DFT results

PBE+SOC run on rock-salt BaSe, +2% biaxial strain in the (001) plane finished: calculated min. direct gap = 1.963 eV; vs experimental value: unstrained BaSe (NaCl structure, Fm-3m): smallest direct gap 3.66 eV (2 K, at X)
HSE06@PBE run on wurtzite AlN (space group P63mc), +3% uniaxial strain along [1-100], other dimensions held finished: calculated min. direct gap = 5.163 eV; vs experimental value: unstrained AlN (hexagonal, P63mc): band gap 6.28 eV (0 K)
HSE06@PBE run on K3P (space group Fm-3m, no. 225) finished: calculated min. direct gap = 1.672 eV
rSCAN run on β-SiC, -2% uniaxial strain along [110] finished: calculated min. direct gap = 4.872 eV; vs experimental value: unstrained SiC (3C, F-43m): smallest direct gap 6.0 eV (298 K)
PBE+D3(BJ) run on 2H-GaS, 2D sheet, 3 layers finished: calculated min. direct gap = 2.019 eV; vs experimental value: bulk GaS (P63/mmc): smallest direct gap 2.79 eV (powder, diffuse reflectance)
HSE06@PBE run on gahnite (ZnAl2O4), at 3 GPa finished: calculated min. direct gap = 6.081 eV
GGA-PBE run on rhombohedral Al4C3 (space group R-3m, no. 166), +2.4% uniaxial strain along [0001], other dimensions held finished: calculated min. direct gap = 2.007 eV
HSEsol run on Li5NCl2 (space group R-3m, no. 166), at 12 GPa finished: calculated min. direct gap = 3.759 eV
HSE06 run on ordered Cd0.5Zn0.5Se0.5Te0.5 (space group R3m, no. 160), on the lattice of HgZnSeTe finished: calculated min. direct gap = 0.840 eV
rev-vdW-DF2 run on rock-salt CaO, +0.8% uniaxial strain along [111] finished: calculated min. direct gap = 4.056 eV; vs experimental value: unstrained CaO (Fm-3m): smallest direct gap 7.08 eV (assigned to Γ though others put the least direct gap at X, at an unstated temperature)
HSE06@PBE run on fluorite-type SrCl2 (space group Fm-3m, no. 225), -4.5% uniaxial strain along [111], other dimensions held finished: calculated min. direct gap = 6.813 eV; vs experimental value: unstrained SrCl2 (Fm-3m): band gap 7.5 eV
HSE06 run on MgPb4SnS6 (space group P2/m, no. 10), (110) facet, 7.2 Å film finished: calculated min. direct gap = 2.137 eV
PBE+D3 run on wurtzite CdS finished: calculated min. direct gap = 1.086 eV; vs experimental value: band gap 2.42 eV (bulk)
r²SCAN run on zinc-blende AlP finished: calculated min. direct gap = 3.795 eV; vs experimental value: smallest direct gap 3.63 eV (zincblende, 4 K, optical)
GW (G0W0 from PBEsol) run on wurtzite GaN finished: calculated min. direct gap = 3.146 eV; vs experimental value: band gap 3.39 eV (2H, direct)
PBE+D3(BJ) run on ordered Si0.5Sn0.5 (space group P-6m2, no. 187), -2.4% biaxial strain in the (0001) plane finished: calculated min. direct gap = 0.546 eV
LDA run on KH3F4 (space group R-3c, no. 167), +1.5% uniaxial strain along [1-100] (remark: doubtful: it relaxed to a cell whose proportions differ from the given one's by over 8%) finished: calculated min. direct gap = 7.453 eV
LDA run on CaSeO4 (space group I41/a) finished: calculated min. direct gap = 3.649 eV
HSEsol run on SrZn2P2 (space group P-3m1, no. 164) finished: calculated min. direct gap = 1.772 eV; vs experimental value: smallest direct gap 1.89 eV (powder, diffuse reflectance)
HSE06 run on cubic AlAs, -1.5% biaxial strain in the (001) plane finished: calculated min. direct gap = 2.986 eV; vs experimental value: unstrained AlAs (F-43m): smallest direct gap 3.13 eV (Γ point)
GGA-PBEsol run on PtS (space group P4_2/mmc, no. 131), at 5 GPa finished: calculated min. direct gap = 0.599 eV; vs experimental value: PtS (P42/mmc) at ambient pressure: band gap 1.4 eV (powder, diffuse reflectance)
HSE06@PBE run on BN (space group P63/mmc), started as NiAs type finished: calculated min. direct gap = 6.497 eV; vs experimental value: BN (hexagonal (layered), P63/mmc): smallest direct gap 6.42 eV (film, 300 K, photocurrent excitation spectroscopy)
PBE0@PBE run on ZnSe (space group F-43m, no. 216), on the lattice of ZnS finished: calculated min. direct gap = 3.853 eV; vs experimental value: unstrained ZnSe (wurtzite, P63mc): band gap 2.8 eV
HSE06@PBE run on α-GeSe (space group Pnma, no. 62) finished: calculated min. direct gap = 1.453 eV; vs experimental value: smallest direct gap 1.21 eV (orthorhombic layered, 300 K, photoreflectance)
GW (G0W0 from PBE) run on MgPbO2 (space group P4/nmm, no. 129), +1.6% uniaxial strain along [001] finished: calculated min. direct gap = 2.780 eV
TPSS run on zinc-blende BP (space group F-43m), -0.5% uniaxial strain along [111] finished: calculated min. direct gap = 3.481 eV; vs experimental value: BP (F-43m): smallest direct gap 4.25 eV (film, photo- and electroreflectance)
LDA run on SrFI (space group P4/nmm), on the lattice of BaFI finished: calculated min. direct gap = 3.959 eV
GGA-PBEsol run on Bi2SbAsSe3Te3, 2D sheet, +2% biaxial strain in its plane finished: calculated min. direct gap = 0.895 eV
GGA-PBEsol run on K3AuO (space group Pm-3m), at 1.5 GPa finished: calculated min. direct gap = 0.468 eV
GW (G0W0 from PBEsol) run on SrMg2N2 (space group P-3m1, no. 164) finished: calculated min. direct gap = 2.812 eV
HSE06@PBE run on ZrO2 (space group P42/nmc) finished: calculated min. direct gap = 6.190 eV; vs experimental value: ZrO2 (tetragonal, P42/nmc): smallest direct gap 5.87 eV (film, nanostructure, 5 nm layers in Al2O3 nanolaminate, Al2O3 absorption subtracted, optical transmission and reflection)
GW (G0W0 from PBE) run on LiI (space group Fm-3m), +1.5% biaxial strain in the (001) plane, other dimensions held finished: calculated min. direct gap = 5.963 eV; vs experimental value: unstrained LiI (NaCl structure, Fm-3m): band gap 6.1 eV